PBEsol gives CrLaCl2F4 in I4/mmm (ferromagnetic (110) planes stacked antiferromagnetically) an atomic volume of 22.4 Å^3/atom.

PBEsol gives ZnCdMg2Te4 in I-42m (under biaxial strain of +2% in the (001) plane) an atomic volume of 32.5 Å^3/atom.

r2SCAN gives Ru2CeCP in Cmcm an atomic volume of 15.1 Å^3/atom.

HSE06 predicts that SrLiSb in P63/mmc has an atomic volume of 28.0 Å^3/atom. Experimentally, SrLiSb (Pnma) has a volume of 27.29 Å³/atom (diffraction).

r2SCAN gives Mn2Pd3Cu in Pmmm an atomic volume of 14.2 Å^3/atom.

r2SCAN gives Al4ZnAs4Te in Cmc21 an atomic volume of 23.9 Å^3/atom.

r2SCAN gives Zn2Cu6Ge in Cmcm an atomic volume of 12.3 Å^3/atom.

r2SCAN gives W2Sr3O9 in C2/c an atomic volume of 12.9 Å^3/atom.